formula, space group, system, functional, remark, result, experiment
HfNiAuAl, P-3m1, -, HISS, -, calculated band-gap energy 0.0 eV, -
ordered In0.75Al0.25P, #215, magnesium incorporated on the aluminum sublattice, hybrid DFT (HSE06), -, (0/-1) defect level above the top of the valence band 0.08 eV; (0/-1) defect level below the bottom of the conduction band 1.92 eV, -
Cs2H2SiP4O14, P-1, -, DFT (r2SCAN), -, B0 25 GPa, -
Ba2CuSi, #160, -, DFT (PBEsol), -, V/N 34 A^3/atom, -
α-VTeO4, -, -, r2SCAN+U+rVV10, -, V/N 13 A^3/atom, volume 12.78 Å³/atom (diffraction)
BaY4Si3O13, #173, -, DFT (r2SCAN), -, calculated density 4.85 g/cm3, -
Ti4MnBi2, I4/mcm, -, DFT (r2SCAN), -, average DOS within approximately ±0.4 eV of the Fermi level 0.673 states/eV per atom; electron spin polarization in an energy window around EF 15.96 %; max. atomic spin moment ms 1.854 Bohr magnetons, -
Ti2CrSn4, #2, -, DFT (r2SCAN), -, site magnetic moment (max.) 3.34 Bohr magnetons; magnitude of the spin polarization at the Fermi level 4 %; magnetic energy difference ΔE = E_other − EFM (lowest-energy other order) -154 meV per magnetic atom, -
Fm-3m VN(100) on Fm-3m HfN(100), -, -, r2SCAN+rVV10, -, work of separation 2.00 J m⁻²; smallest cross-interface atomic separation 2.32 Å; interfacial contact potential 1.60 eV, -
Y5NbRu6, Immm, -, DFT (r2SCAN), -, ΔEf -0.3 eV atom⁻¹, -
MgZn2O3, #31, -, DFT (PBEsol), -, V/N 12 A^3/atom, -
Rh3AgZn4, #123, -, DFT (r2SCAN), "metallic, and in good metals electrons carry most of the heat", "B/G ratio 2.40; vl 4.96 km/s; shear wave velocity 2.57 km/s; average sound velocity 2.88 km/s; T_Debye 357 K; κph,min 0.98 W/m-K", -
CsMn2PuCl8, #148, -, hybrid DFT (HSE06), -, calculated band-gap energy 3.7 eV, -
AgCuS, Pnma, Ag vacancy, hybrid DFT (HSE06), -, (0/-1) defect level above the top of the valence band 0.03 eV; (0/-1) defect level below the bottom of the conduction band 1.19 eV, -
CaGeN, #129, -, DFT (r2SCAN), -, V/N 16 A^3/atom, -
1T-TaTe2, P-3m1, -, LDA+SOC, -, lowest ω_opt(Γ) (< 0 if imaginary) 115.6 cm^-1, -
BaCu2AlSe4, #23, -, r2SCAN+rVV10, -, unscreened Drude plasma energy 1.71 eV; lowest of the three principal unscreened plasma energies 1.51 eV; energy of the lowest plasmon mode 14.00 eV; solar absorptance of an opaque sample 78 %; light transmittance τv of a 10 nm layer 84 %; spectral width of the hyperbolic regime 0.03 eV, -
BiFeO3, R3m, -, hybrid DFT (HSE06), -, calculated band-gap energy 2.7 eV, -
La4AuC, #15, -, DFT (r2SCAN), -, optical absorption per unit volume of a small spherical particle in water between 400 and 700 nm 23 μm²/μm³; optical absorption per unit volume of a small spherical particle in water between 700 and 1350 nm 6.3 μm²/μm³, -
NbMoSe4, #6, -, DFT (r2SCAN), doubtful: it includes the strain energy of another functional's geometry, ΔEf -0.9 eV atom⁻¹, -
Cu2Sb3, R-3c, "(10-10) surface, 8.1 Å film", DFT (PBEsol), "doubtful: the cells may differ in a second way, such as a distortion that only some of them made, so their differences needn't come from the stated change", electron work function 4.5 eV, -
BiCoTeO6, #163, 600 K, r2SCAN+U, -, cutoff frequency for 50% of the phonon heat transport 72 cm^-1; cutoff frequency for 90% of the phonon heat transport 316 cm^-1, -
ZrBeSi, P63/mmc, electrons, HSE06+SOC, -, Seebeck coefficient at 300 K and a carrier concentration of 1e+18 cm⁻³ -14 μV/K; Seebeck coefficient at 300 K and a carrier concentration of 1e+19 cm⁻³ -15 μV/K; Seebeck coefficient at 300 K and a carrier concentration of 1e+20 cm⁻³ -19 μV/K; Seebeck coefficient at 300 K and a carrier concentration of 1e+21 cm⁻³ -28 μV/K, -
CsCuCdF6, Imma, -, DFT (r2SCAN), -, Cu–F nearest-neighbor distance 1.87 Å; Cd–F nearest-neighbor distance 2.17 Å; Cs–F nearest-neighbor distance 3.05 Å, -